First-principles data

Al2InBN4 (P-42m, tetragonal), -2% uniaxial strain along [001] | PBE0@PBE | theoretical Eg (direct) 3.896 eV
InAl3As4 (R3m) | B3LYP | theoretical Eg (direct) 2.111 eV
Ge3Si7 (Cm, monoclinic), +2.4% uniaxial strain along [100], other dimensions held | GFN1-xTB (tight binding) | theoretical Eg (direct) 0.525 eV
antifluorite Li2S (Fm-3m, cubic) | HSE | theoretical Eg (direct) 5.465 eV
Li4C2PN3 (Amm2, orthorhombic) | HSE06@PBE | theoretical Eg (direct) 2.966 eV
Zn2SeTe (R3m, rhombohedral) | PBE0@PBE | theoretical Eg (direct) 2.146 eV [experiment: ZnSe0.5Te0.5 (alloy, F-43m): band gap 2.3 eV]
NaCl-type BaTe, +1% biaxial strain in the (110) plane | GW (G0W0@PBE) | theoretical Eg (direct) 2.851 eV
zinc-blende BP (F-43m), +2.4% uniaxial strain along [111], other dimensions held | PBE0 | theoretical Eg (direct) 4.678 eV [experiment: BP (F-43m): smallest direct gap 4.25 eV (film, photo- and electroreflectance)]
AlGa2ScN4 (P-4m2, tetragonal) | GGA-PBEsol | theoretical Eg (direct) 2.510 eV
AlSb (F-43m, cubic), +3% uniaxial strain along [110] | HSEsol | theoretical Eg (direct) 2.078 eV [experiment: unstrained AlSb (F-43m): smallest direct gap 2.15 eV]
KSnP (P63mc) | r²SCAN | theoretical Eg (direct) 1.381 eV
V2LiNaO6 (C2/c, monoclinic) | HSE | theoretical Eg (direct) 4.722 eV
AlGa2BN4 (P-42m, tetragonal) | WC | theoretical Eg (direct) 2.868 eV
BiSbSe2Te (R3m), +2% uniaxial strain along [1-100], other dimensions held | HSE06@PBE (remark: doubtful: the gap is so narrow that the bands may be crossed or inverted) | theoretical Eg (direct) 0.045 eV [experiment: unstrained BiSbSe2Te (alloy, R-3m): band gap 0.26 eV (5 K, onset of infrared transmittance)]
zircon-type ZrSiO4, -1.5% biaxial strain in the (100) plane | PW91 | theoretical Eg (direct) 4.902 eV
AlIn2N3 (P-3m1, trigonal), +4.5% shear strain between [0001] and [11-20] | GW (G0W0@PBEsol) | theoretical Eg (direct) 1.954 eV
GaBNP (P3m1, trigonal), +3% biaxial strain in the (0001) plane, other dimensions held | HSE06@PBE | theoretical Eg (direct) 1.111 eV
HfSiC2 (P3m1, trigonal) | GGA-PBEsol | theoretical Eg (direct) 1.318 eV
AlScO3 (I4/mcm, tetragonal) | WC | theoretical Eg (direct) 2.775 eV
stishovite (SiO2) (P42/mnm, tetragonal) | HSE06@PBE | theoretical Eg (direct) 7.845 eV [experiment: optical gap 8.75 eV (single crystal, 290 K, optical absorption threshold)]
ZnSiN2 (P3m1, trigonal), +1% biaxial strain in the (10-10) plane | HSE | theoretical Eg (direct) 1.927 eV
WGeSiO6 (P2, monoclinic), +3% uniaxial strain along [001] | GGA-PBE | theoretical Eg (direct) 0.926 eV
famatinite-type AlGa3As4 | GLLB-SC | theoretical Eg (direct) 1.532 eV [experiment: Ga0.75Al0.25As (alloy, F-43m): band gap 1.81 eV (film, 300 K, direct, reflectivity)]
diamond cubic Si (Fd-3m) | GW (G0W0@LDA) | theoretical Eg (direct) 3.197 eV [experiment: smallest direct gap 3.4 eV (diamond, approximate)]
zincblende GaP, -1% biaxial strain in the (001) plane | GW (G0W0@PBEsol) | theoretical Eg (direct) 2.804 eV [experiment: unstrained GaP (F-43m): smallest direct gap 2.78 eV (298 K, at zone centre)]
α-AlLiO2 (R-3m, rhombohedral), -0.8% biaxial strain in the (11-20) plane | HSE06@PBE | theoretical Eg (direct) 8.495 eV
smithsonite (ZnCO3) (R-3c) | HSE06@PBE | theoretical Eg (direct) 6.863 eV
HgCdSe2 (P-4m2, tetragonal) | HSE | theoretical Eg (direct) 0.345 eV
CaCd2P2 (P-3m1) | PBE0@PBE | theoretical Eg (direct) 2.338 eV [experiment: band gap 1.58 eV (powder, photoluminescence)]
GaBAs2 (P-4m2, tetragonal) | GW (G0W0@PBE) | theoretical Eg (direct) 1.212 eV
SnSi2O6 (C222, orthorhombic) | GGA-PBEsol (remark: doubtful) | theoretical Eg (direct) 3.303 eV
SnAuLu (F-43m, cubic), on the lattice of ScAuSn | HSE | theoretical Eg (direct) 1.907 eV